Computed values

formula & symmetry & system & theory & remark & cell volume per atom [A^3/atom] & lab value \\
\hline
Ag2AuZn6 & C2/c & - & r2SCAN meta-GGA & - & 15 & - \\
ScCu2Ga3 & P6/mmm & - & DFT (PBEsol) & - & 15 & - \\
Tm15S22 & C2/m & - & r2SCAN meta-GGA & - & 22 & volume = 22.04 Å³/atom (diffraction) \\
BaSrHgGe & F-43m & - & r2SCAN meta-GGA & - & 32 & - \\
Np2O2BrCl & P4mm & - & r2SCAN+U & - & 20 & - \\
Ag4AuO4 & I4/m & - & r2SCAN meta-GGA & - & 14 & - \\
CrV(PO4)2F2 & P-1 & - & r2SCAN+U & - & 12 & - \\
K2UO4 & I4/mmm & +3% biaxial strain in the (100) plane & r2SCAN+rVV10+SOC & - & 18 & unstrained K2UO4 (I4/mmm): volume = 17.62 Å³/atom (diffraction) \\
Y2Mn5Co12 & R-3m & - & r2SCAN meta-GGA & - & 13 & - \\
BeZnS2 & P-4m2 & - & rSCAN & - & 17 & - \\
In2Al3GaAs4P2 & Cm & at 4 GPa & HSE06 hybrid DFT & - & 23 & - \\
Ba3Pt2As4 & C2/m & - & r2SCAN+rVV10 & - & 26 & - \\
NiO2 & P2/m & - & r2SCAN meta-GGA & - & 9 & - \\
NpBr3 & P63/m & - & DFT (PBEsol) & - & 29 & volume = 29.73 Å³/atom (diffraction) \\
Ta5VCo10 & Immm & -1.5% biaxial strain in the (001) plane & r2SCAN meta-GGA & doubtful: it relaxed to a cell whose proportions differ from the given one's by over 8% & 13 & - \\
Ba4O3 & R-3m & - & MACE-MPA-0 (machine-learned potential) & - & 28 & - \\